Computed values

r2SCAN run on Sc-Hf compound Sc13Hf3 [Amm2] finished: mean Bader basin volume (Sc) = 19.2 Å³, mean Bader basin volume (Hf) = 44.6 Å³
r2SCAN+U+rVV10 run on magnesium manganese bromide (MgMn2Br6) [C2/m] finished: net moment = 0.00 μB/atom
BEEF-vdW run on orthorhombic germanium(II) selenide finished: volume = 26.2 Å³/atom; vs expt.: volume = 22.91 Å³/atom (diffraction)
r2SCAN shifted to the HSE06 gap run on lithium barium silicide (Li2Ba3Si2) [Pbcm] finished: calculated onset above band gap = 0.46 eV, onset of direct absorption at 10 per μm = 1.26 eV, direct absorption at 589 nm = 59 per μm, efficiency of an ideal solar cell 0.5 μm thick by direct absorption = 12.7 %
r2SCAN run on Ti-V-Pt compound TiV5Pt2 [P-4m2] finished: plasma frequency = 1.97 eV, rms Fermi velocity = 1.62 ×10⁵ m/s, lowest plasma frequency = 1.95 eV, highest plasma frequency = 1.98 eV
r2SCAN+rVV10 run on BaCa5As4 [C2/m] finished: shear modulus = 17.3 GPa, Young's modulus = 44.1 GPa, Poisson ratio = 0.27, density = 3.45 g/cm³, hydrostatic bulk modulus = 23.3 GPa, universal anisotropy index = 5.0
HSE06 run on lanthanum copper manganese oxide (La4CuMn3O12) [P-1] finished: sizes of the largest moments within atomic spheres (Mn) = 3.42 μB, sizes of the largest moments within atomic spheres (Cu) = 0.76 μB
r2SCAN+rVV10 run on nickel cobalt sulfide (NiCo3S4) [P-42m] (remark: the magnetic order is undecided) finished: net moment = 0.00 μB/atom
r2SCAN run on Ba-Sn compound BaSn2 [P63/mmc] finished: sunlight absorbed by an opaque piece = 52 %, daylight through a 10 nm film = 21 %, width of hyperbolic range = 0.00 eV, mean interband ε2 from 800 to 2500 nm = 14
r2SCAN run on Hf8Zn2C3N3 [P-3m1] finished: states at Fermi level with spin-orbit coupling = 0.29 per eV per atom, cohesive energy with spin-orbit coupling = 6.68 eV/atom
r2SCAN and r2SCAN+rVV10 run on SbP5 [Cm] (remark: signs depend on the cell's orientation) finished: Pockels coefficient (r33) = 16.8 pm/V, Pockels coefficient (r31) = -9.37 pm/V, Pockels coefficient (r11) = -4.26 pm/V, Pockels coefficient (r53) = -2.27 pm/V, Pockels coefficient (r51) = 1.45 pm/V, Pockels coefficient (r13) = 0.93 pm/V
r2SCAN run on Ba-Cu-Zn compound BaCuZn [P63/mmc] finished: width of hyperbolic range = 0.00 eV, mean interband ε2 from 800 to 2500 nm = 30
r2SCAN run on Ag2Cr2SiS6 [C2/m] finished: field gradient Vzz (Si) = -1.05 ×10²¹ V/m², field gradient's asymmetry (Si) = 0.19
r2SCAN+rVV10 run on Ti-Ni-Al compound Ti6NiAl [Pm-3] finished: volume = 15.6 Å³/atom
RPA@r2SCAN run on CdI2-type silicon(IV) sulfide finished: energy of formation = -0.79 eV/atom; vs expt.: SiS2 (Ibam): formation enthalpy = -250.6 kJ/mol (298 K)
r2SCAN+U run on AlWO4 [Cmmm] finished: rms displacement at 298 K (Al, a) = 0.062 Å, rms displacement at 298 K (Al, b) = 0.063 Å, rms displacement at 298 K (Al, c) = 0.058 Å, rms displacement at 298 K (W, a) = 0.046 Å, rms displacement at 298 K (W, b) = 0.050 Å, rms displacement at 298 K (W, c) = 0.066 Å
r2SCAN run on Sn4Se3Te [R-3m], +1.5% isotropic strain within the (0001) plane finished: lowest optical phonon at the zone centre (negative if imaginary) = -66.04 cm⁻¹
PET-OMAD-S (machine-learned potential) run on mercury zinc selenide (HgZn3Se4) [P3m1] finished: energy of formation = -0.53 eV/atom
r2SCAN run on LaScMgGa [F-43m] finished: colour CIELAB (L*) = 80, colour CIELAB (a*) = 1, colour CIELAB (b*) = 2, colour CIELAB (C*) = 2
r2SCAN run on Mn3CuAl4 [P4/mmm] finished: largest spin moment within a sphere = 3.13 μB
r2SCAN+rVV10 run on monoclinic HZO (001) [ferroelectric hafnia (100)] covered by β-W (100) (remark: this method failed a lab check: work of separation) finished: work of separation = 2.78 J/m²
r2SCAN run on orthorhombic neodymium orthochromite finished: Neel temperature without 4f moments = 167 K, mean field temperature without 4f moments = 234 K, Curie Weiss temperature without 4f moments = -250 K, magnon bandwidth = 43 meV, fastest magnon speed = 14 km/s
HSE06 run on diamond cubic Si [Fd-3m], interstitial C next to interstitial N finished: binding energy (positive if they attract) (Fermi level at the valence band's top) = 2.57 eV, binding energy (positive if they attract) (Fermi level at mid-gap) = 3.40 eV, binding energy (positive if they attract) (Fermi level at the conduction band's bottom) = 3.27 eV, binding energy (positive if they attract) (between neutral defects) = 3.40 eV
r2SCAN+rVV10 run on tellurite (tellurium(IV) oxide) finished: percent change of axes for 1 percent of volume (a) = 0.11, percent change of axes for 1 percent of volume (b) = 0.14, percent change of axes for 1 percent of volume (c) = 0.76
r2SCAN+rVV10 run on Y2MoO3(SeO3)3 [P-1] finished: bulk modulus = 89 GPa
r2SCAN+rVV10 run on LiTa3O8 (110) covered by indium oxide (110) finished: work of separation = 2.11 J/m², shortest distance across = 1.95 Å, interface dipole = -2.83 eV
r2SCAN run on Y-Zn-Al compound Y2ZnAl3 [P3m1] finished: volume = 20.8 Å³/atom
r2SCAN run on Zr2CuGeSi3 [Cmcm], (041) surface finished: surface energy = 1.66 J/m2
r2SCAN run on K3Si(NO3)F6 [P63/mmc] finished: elastic constant (C11) = 54.1 GPa, elastic constant (C12) = 21.3 GPa, elastic constant (C13) = 10.1 GPa, elastic constant (C33) = 46.5 GPa, elastic constant (C44) = 9.9 GPa
r2SCAN run on TlSr2IO6 [R3] finished: distance to the next valence band = 0.54 eV
r2SCAN+rVV10 run on lithium silver bromide (LiAg3Br4) [I-42m] finished: hole mass (in the ab plane) = 1.6 m_e, hole mass (along c) = 1.6 m_e
r2SCAN run on Ba3AgRu2O9 [P-3m1] (remark: elastically unstable) finished: elastic constant (C11) = 185 GPa, elastic constant (C12) = 97.7 GPa, elastic constant (C13) = 74.6 GPa, elastic constant (C33) = 154 GPa, elastic constant (C44) = 4.1 GPa, elastic constant (C14) = -22.4 GPa